Computed values

r2SCAN+SOC run on ordered Bi2Te2.5Se0.5 (#12) (remark: The undoped crystal's own electrons and holes change the coefficient by 10 μV/K or more up to 10²¹ per cm³ at 300 K, up to 10²¹ at 600 K and up to 10²¹ at 900 K, and the second set's often at heavier doping and lower temperature too. Those values, of which some even have their sign reversed, hang on the overlap, and on giving electrons and holes the same relaxation time. r2SCAN can close a real gap. HSE06 gives these bands no gap) finished: undoped Seebeck coefficient at 300 K in the density-of-states scattering model = -67 uV/K, undoped Seebeck coefficient at 600 K in the density-of-states scattering model = -79 uV/K, undoped Seebeck coefficient at 900 K in the density-of-states scattering model = -82 uV/K
M06-SX run on fluorite-type BaBr2 finished: theoretical VBM–CBM gap = 5.69 eV
SCAN run on TlNaCdSnS4 (I-4) finished: V/N = 26.5 Å³/atom
HSE run on Bi3FeCr2O12 (#15) finished: theoretical band gap including spin-orbit coupling = 2.83 eV
r2SCAN+rVV10 run on C10H26IKN2O6 (#2) finished: elastic constant C11 = 21.2 GPa, elastic constant C12 = 11.7 GPa, elastic constant C13 = 12.6 GPa, elastic constant C22 = 29.1 GPa, elastic constant C23 = 13.5 GPa, elastic constant C33 = 26.8 GPa
HSE run on Sr2TaO3N (#71) finished: theoretical VBM–CBM gap = 1.84 eV
r2SCAN+D4 run on Co3Sn2S2 (#166) finished: spin magnetic moment of Co = 0.43 μB; vs observed: ordered moment = 0.3 μB (rhombohedral shandite, for Co, earlier transport measurements as cited)
r²SCAN run on TiPN3 (#38), at 600 K finished: lattice thermal conductivity (κl) along [100] = 14 W/m·K, κph ∥ b = 9.6 W/m·K, lattice thermal conductivity along the c axis = 4.8 W/m·K
GGA-PBEsol run on V2MoO6 (P42/mnm), (001) surface, 8.2 Å film finished: density of states within about 0.2 eV of the Fermi energy = 0.549 states/eV per atom
r²SCAN run on InPS (#198) finished: G = 28 GPa, Young's modulus = 75 GPa
r2SCAN+SOC run on hexagonal-diamond Ge, negative charge carriers (e⁻) (remark: The undoped crystal's own electrons and holes change the coefficient by 10 μV/K or more up to 10¹⁸ per cm³ at 300 K, up to 10¹⁹ at 600 K and up to 10¹⁹ at 900 K, and the second set's often at heavier doping and lower temperature too. Those values hang on the gap, and on giving electrons and holes the same relaxation time. r2SCAN can close a real gap. HSE06 gives these bands a gap of 0.29 eV) finished: thermoelectric power (TEP) at 900 K with doping of 1e+18 per cubic centimetre = -146 uV/K, thermoelectric power (TEP) at 900 K with doping of 1e+19 per cubic centimetre = -182 uV/K, thermoelectric power (TEP) at 900 K with doping of 1e+20 per cubic centimetre = -214 uV/K, thermoelectric power (TEP) at 900 K with doping of 1e+21 per cubic centimetre = -112 uV/K
r2SCAN+U run on MgFe2PdO6 (R3) finished: incompressibility = 200 GPa